DFT results

1. UMnGa5 in P4/mmm: r²SCAN V/N 18.3 Å^3/atom
2. C12H15N5O8 in P-1, triclinic: r2SCAN+rVV10 V/N 8.7 Å^3/atom
3. CaGd2O4 in Pnma, orthorhombic: r²SCAN V/N 14.2 Å^3/atom
4. TaBe in Cmcm, orthorhombic: r²SCAN V/N 13.0 Å^3/atom
5. RbTl2PuBr6 in P2_1/c, monoclinic: r2SCAN+U V/N 38.5 Å^3/atom
6. Ti6AsSe8 in R-3, rhombohedral: r²SCAN V/N 21.9 Å^3/atom
7. ZrSiO4 in R-3m: r²SCAN V/N 9.4 Å^3/atom; vs expt.: ZrSiO4 (I41/amd): volume 10.94 Å³/atom (diffraction)
8. ScGaGeTe in P2_1/m, monoclinic, 2 + 2 superlattice: GGA-PBEsol V/N 22.9 Å^3/atom
9. Sr2SnSbAs in P2_1/m, monoclinic: r2SCAN+rVV10 V/N 34.0 Å^3/atom
10. PdPtZn in Cm, monoclinic: r²SCAN V/N 14.4 Å^3/atom
11. Ba2RuTaO6 in Fm-3m, cubic: GGA-PBEsol V/N 13.0 Å^3/atom
12. zinc-blende InAs in F-43m, cubic: r2SCAN+rVV10 V/N 28.1 Å^3/atom; vs expt.: volume 27.79 Å³/atom (diffraction)
13. Fe4B6O13 in I-42m, tetragonal: r2SCAN+U V/N 9.3 Å^3/atom
14. BaPt4Ge2 in P42/mnm: r2SCAN+rVV10 V/N 18.2 Å^3/atom
15. BaSrTi2O6 in P4/mmm, tetragonal, -0.8% biaxial strain in the (001) plane: PET-OMat-S (machine-learned potential) V/N 12.6 Å^3/atom
16. Mg5In in P-62m: r²SCAN V/N 22.5 Å^3/atom